First-principles data

Compound & Space group & Case & Functional & Remark & Result & measured \\
\hline
Rb₂PbPdBr₆ & Fm3̄m, no. 225 & - & r²SCAN+rVV10 & - & electron effective mass 1.20 m₀ & - \\
Cr3SnN & P-4m2 & - & r2SCAN & - & mean on-site force constant Φii of Cr 128 N/m; mean on-site force constant Φii of Sn 121 N/m; mean on-site force constant Φii of N 206 N/m & - \\
LaFeN₃ & P1̄, no. 2 & - & r2SCAN & - & maximum local spin magnetic moment μ_spin within a sphere 2.29 μ_B & - \\
Y₅CuAg₄ & P4/mmm, no. 123 & - & r2SCAN & - & real permittivity ε′ at 633 nm -3.7; Im(ε) at 633 nm 6.3 & - \\
CaPS₃ & C2/m, no. 12 & sheet, layer count 2 & rev-vdW-DF2 & - & cleaving energy 0.23 J/m² & - \\
HfWSi & Pnma, no. 62 & - & r2SCAN & - & absorptive part of the interband relative permittivity at 0.5 eV 70; absorptive part of the interband relative permittivity at 0.75 eV 42; absorptive part of the interband relative permittivity at 1 eV 30; absorptive part of the interband relative permittivity at 1.25 eV 27; absorptive part of the interband relative permittivity at 1.5 eV 22; absorptive part of the interband relative permittivity at 2 eV 20 & - \\
Y₂ZrO₅(101̄) & C2/c, no. 15 & - & r2SCAN & perhaps lowered by a distortion & surface energy γ 1.32 J/m² & - \\
Cr3AlC & Pm-3m & double counting: fixed, bands: r2scan, kelvin: 600 & r²SCAN+DMFT at 600 K with a fixed double counting, paramagnetic & - & charge gap of the paramagnetic DMFT solution 0.0 eV; maximum single-axis long-lived local moment of the paramagnetic phase from DMFT 0.78 μ_B; max. local √⟨m_z²⟩ (DMFT) 2.15 μ_B & - \\
Pd2RhIn3 & P-3m1 & - & HSE12s & - & bulk elastic modulus 144 GPa & - \\
delafossite CuAlO₂ & R3̄m, no. 166 & ε_biax = +2% in the (101̄0) plane & LDA & - & static dielectric constant ε0 9.7 & unstrained CuAlO2 (R-3m): static permittivity 9.3 (single crystal, in the basal plane, infrared reflectance and fringe fit) \\
CsTlTi₄V₆O₂₄ & R3̄, no. 148 & - & HSE06 & - & theoretical band gap 3.59 eV & - \\
CaPdAuBi & F4̄3m, no. 216 & 197Au Mössbauer spectrum & r2SCAN & - & ΔEQ(Au) 0.00 mm/s & - \\
CdSiF₆ & R3̄, no. 148 & ε_biax = +1% in the (101̄0) plane & SevenNet-0 (machine-learned potential) & - & wavenumber of the lowest-lying optical phonon at the Brillouin zone centre (negative if imaginary) 92.43 cm⁻¹ & - \\
CaYCuTeSe2 & Cmcm & F on Se's site & DD-RSH-CAM & - & (+1/0) defect level above the top of the valence band 1.70 eV; (+1/0) defect level below the bottom of the conduction band 0.04 eV & - \\
K2PdP2 & Cmcm & - & r²SCAN+rVV10 and r²SCAN & - & electron Fröhlich parameter αe 1.79; e⁻ polaron binding energy 35 meV; polaronic electron mass 1.8 m₀; Fröhlich polaron coupling constant for holes 2.26; polaron binding energy Ep (holes) 47 meV; polaronic hole mass 1.7 m₀ & - \\
V₇Mo₃Cr₂ & I4/mmm, no. 139 & - & r2SCAN & - & N(EF) 0.97 per eV per atom & - \\
CuAl₃As₂Se₂ & P4̄m2, no. 115 & arsenic vacancy (V_As) & r²SCAN with HSE06 band edges & further charges may be stable & zero-phonon line energy E_ZPL for capture of a hole by the defect with charge 0 1.31 eV; Franck–Condon relaxation energy on hole trapping by the 0 charge state 0.38 eV; mean phonon energy ħω for hole capture at q = 0 25 meV; S (Huang–Rhys, lower bound) for h⁺ capture at q = 0 15.1; classical hole capture barrier from the configuration coordinate diagram (initial charge 0) 0.56 eV; luminescence band maximum for radiative capture of a hole by the defect with charge 0 0.92 eV & - \\
ZrSiO₄ & I4₁/amd, no. 141 & phosphorus substitutional on silicon (P_Si) & PBE0 & - & (+1/−1) defect level above the top of the valence band 6.00 eV & - \\
RbH₂PO₃ & P2₁/c, no. 14 & fluorine substitutional on oxygen (F_O), 4e site (0.45, 0.51, 0.85), in equilibrium with the decomposition products of the host & r²SCAN with HSE06 band edges & further charges may be stable & E_f(q = +1, EF = E_VBM) -2.85 eV; E_f(q = 0, EF = E_VBM) 2.47 eV; E_f(q = -1, EF = E_VBM) 6.83 eV & - \\
alpha-SnS & - & ε_biax = -2.4% in the (010) plane & r2SCAN & - & distance from sulfur to the furthest atom in its first coordination sphere 2.651 Å; εzz (z normal to the (010) plane) 1.401 % & - \\
WSeS & P-6m2 & - & r²SCAN+rVV10 & - & Pugh's ductility index (B/G) 1.38; longitudinal elastic wave velocity (vl) 3.62 km s⁻¹; transverse acoustic velocity 2.20 km s⁻¹; mean acoustic wave velocity 2.43 km s⁻¹; Debye temperature 269 K; κL,min 0.62 W m-1 K-1 & - \\
BaYAuS3 & Cmcm & - & r2SCAN & - & energy above the convex hull 72 meV per atom; cohesive energy per atom 4.91 eV per atom; mass per unit volume 5.92 g/cm^3; ΔHf (incl. SOC) -1.836 eV per atom & - \\
GaAl₂BN₄ & I4̄, no. 82 & - & PBEsol & - & polycrystalline transverse sound velocity 5.853 km s⁻¹; Debye temperature from elastic wave velocities 916.5 K & - \\
Na₃DyBi₂S₆ & C2/m, no. 12 & - & r2SCAN & - & shortest Dy–S bond length 2.76 Å; shortest Bi–S bond length 2.82 Å; shortest Na–S bond length 2.90 Å & - \\
fluorite-type PtSn2 & Fm-3m & (110) surface, ending in PtSn2 over PtSn2 & r2SCAN & - & surface energy γ 0.65 J/m² & - \\
LaPbO₂Br & I4mm, no. 107 & (001) in-plane biaxial strain of +2%, no out-of-plane cell relaxation & WC & - & theoretical minimum direct band gap 2.914 eV & - \\
Li₃AlN₂ & Ia3̄, no. 206 & - & r2SCAN & - & shear modulus 110 GPa; Young's modulus E 248 GPa; lateral contraction ratio ν 0.13; mass per unit volume 2.41 g/cm^3; K 112 GPa; universal anisotropy 0.14 & density 2.33 g/cm³ (antifluorite type) \\
TlH₂PO₃ & Pna2₁, no. 33 & - & r2SCAN & - & phonon contribution to the Helmholtz free energy (T = 50 K) 131 meV per atom; phonon contribution to the Helmholtz free energy (T = 100 K) 127 meV per atom; phonon contribution to the Helmholtz free energy (T = 200 K) 112 meV per atom; phonon contribution to the Helmholtz free energy (T = 298 K) 91 meV per atom; phonon contribution to the Helmholtz free energy (T = 1000 K) -165 meV per atom & - \\
BaScF₅ & C2/c, no. 15 & electrons & HSE06 + SOC & The electrons are so heavy that they may hop rather than move in bands, which the calculation assumes & Seebeck coefficient S at T = 600 K and doping concentration 1e+18 cm⁻³ -832 μV/K; Seebeck coefficient S at T = 600 K and doping concentration 1e+19 cm⁻³ -634 μV/K; Seebeck coefficient S at T = 600 K and doping concentration 1e+20 cm⁻³ -436 μV/K; Seebeck coefficient S at T = 600 K and doping concentration 1e+21 cm⁻³ -236 μV/K & - \\
Tb$_3$Cu$_3$Sb$_4$ & I$\bar{4}$3d & antisite Cu on the Tb sublattice, Δμ at the growth limit of lowest defect ΔH$_f$ & r²SCAN with HSE06 band edges & further charges may be stable & defect formation energy at mid-gap 1.48 eV & - \\
BaAl₂Te₄(210) & P4/nbm, no. 125 & terminated by BaTe (out of BaAl₂Te₂) over Te, Al₂Te (out of BaAl₂Te₂) and Te, from the bulk band edges & r²SCAN+rVV10 & - & surface electron affinity (EA) 2.60 eV & - \\
Y₂NiIr₂ & C2/c, no. 15 & - & r2SCAN & - & absorptive part of the interband relative permittivity at 3 eV 13; absorptive part of the interband relative permittivity at 5 eV 8.4 & - \\